Computed values

At the r2SCAN level, PtSiSr in P2₁3 shows a B0 of 87 GPa.

According to HSE06, AlGaLu₂O₆ in Ibca has a volume of 12 A^3/atom.

According to DD-r2SCANH with spin-orbit coupling, Ga2TeS2 in I41md has a DD-r2SCANH minimum direct gap minus fundamental gap of 0.08 eV.

According to r2SCAN+U, VF2 in Pa-3 has a volume of 11 A^3/atom. Experimentally, VF2 (P42/mnm) has a volume of 12.44 Å³/atom (diffraction).